{"formula": "Lu2Ba2O5", "sg": "Ima2, orthorhombic", "xc": "DFT (r2SCAN)", "main Raman peak position [1/cm]": 615, "area fraction of the most intense Raman line in per cent": 19, "Raman efficiency dS/dΩ of the most intense line [×10⁻⁹ per cm per sr]": 37, "spectrally integrated Raman efficiency (all bands) [×10⁻⁹ per cm per sr]": 190, "isotropic average of the electronic dielectric tensor": 3.79}
{"formula": "RhCa2", "sg": "Fm-3m, cubic", "xc": "DFT (r2SCAN)", "main Raman peak position [1/cm]": 199}
{"formula": "AsSe2", "sg": "C2, monoclinic", "xc": "r2SCAN+rVV10 and r2SCAN", "main Raman peak position [1/cm]": 108, "area fraction of the most intense Raman line in per cent": 18, "Raman efficiency dS/dΩ of the most intense line [×10⁻⁹ per cm per sr]": 16000, "spectrally integrated Raman efficiency (all bands) [×10⁻⁹ per cm per sr]": 89000, "isotropic average of the electronic dielectric tensor": 10.05}
{"formula": "ScAgSe2", "sg": "P-3m1, trigonal", "xc": "DFT (r2SCAN)", "main Raman peak position [1/cm]": 177, "area fraction of the most intense Raman line in per cent": 72, "Raman efficiency dS/dΩ of the most intense line [×10⁻⁹ per cm per sr]": 5000, "spectrally integrated Raman efficiency (all bands) [×10⁻⁹ per cm per sr]": 7000, "isotropic average of the electronic dielectric tensor": 10.23}
{"formula": "La2BaSe4", "sg": "I-42d, tetragonal", "xc": "r2SCAN+rVV10 and r2SCAN", "main Raman peak position [1/cm]": 112, "area fraction of the most intense Raman line in per cent": 37, "Raman efficiency dS/dΩ of the most intense line [×10⁻⁹ per cm per sr]": 630, "spectrally integrated Raman efficiency (all bands) [×10⁻⁹ per cm per sr]": 1700, "isotropic average of the electronic dielectric tensor": 7.45}
{"formula": "ordered Mg0.5Cd0.5Te", "sg": "Pmc21, orthorhombic", "xc": "r2SCAN+rVV10 and r2SCAN", "main Raman peak position [1/cm]": 60, "area fraction of the most intense Raman line in per cent": 55, "Raman efficiency dS/dΩ of the most intense line [×10⁻⁹ per cm per sr]": 250, "spectrally integrated Raman efficiency (all bands) [×10⁻⁹ per cm per sr]": 450, "isotropic average of the electronic dielectric tensor": 5.97}
{"formula": "ordered ZrSe1.5S1.5", "sg": "Pm, monoclinic", "xc": "r2SCAN+rVV10 and r2SCAN", "main Raman peak position [1/cm]": 417, "area fraction of the most intense Raman line in per cent": 29, "Raman efficiency dS/dΩ of the most intense line [×10⁻⁹ per cm per sr]": 5600, "spectrally integrated Raman efficiency (all bands) [×10⁻⁹ per cm per sr]": 19000, "isotropic average of the electronic dielectric tensor": 7.91}
{"formula": "CaB2N2H10", "sg": "C2, monoclinic", "xc": "r2SCAN+rVV10 and r2SCAN", "main Raman peak position [1/cm]": 2273, "area fraction of the most intense Raman line in per cent": 17, "Raman efficiency dS/dΩ of the most intense line [×10⁻⁹ per cm per sr]": 120, "spectrally integrated Raman efficiency (all bands) [×10⁻⁹ per cm per sr]": 740, "isotropic average of the electronic dielectric tensor": 2.81}
{"formula": "Ag2SiSe3", "sg": "Cmc21, orthorhombic", "xc": "r2SCAN+rVV10 and r2SCAN", "main Raman peak position [1/cm]": 204, "area fraction of the most intense Raman line in per cent": 35, "Raman efficiency dS/dΩ of the most intense line [×10⁻⁹ per cm per sr]": 3600, "spectrally integrated Raman efficiency (all bands) [×10⁻⁹ per cm per sr]": 10000, "isotropic average of the electronic dielectric tensor": 7.59}
{"formula": "GeS", "sg": "Imm2, orthorhombic", "xc": "r2SCAN+rVV10 and r2SCAN", "main Raman peak position [1/cm]": 245, "area fraction of the most intense Raman line in per cent": 46, "Raman efficiency dS/dΩ of the most intense line [×10⁻⁹ per cm per sr]": 8300, "spectrally integrated Raman efficiency (all bands) [×10⁻⁹ per cm per sr]": 18000, "isotropic average of the electronic dielectric tensor": 8.06, "measured": "GeS (Pnma): electronic permittivity 14.8 (along c)"}
{"formula": "AuCuY2O4", "sg": "P-6m2, hexagonal", "xc": "DFT (r2SCAN)", "main Raman peak position [1/cm]": 653, "area fraction of the most intense Raman line in per cent": 24, "Raman efficiency dS/dΩ of the most intense line [×10⁻⁹ per cm per sr]": 60, "spectrally integrated Raman efficiency (all bands) [×10⁻⁹ per cm per sr]": 250, "isotropic average of the electronic dielectric tensor": 4.89}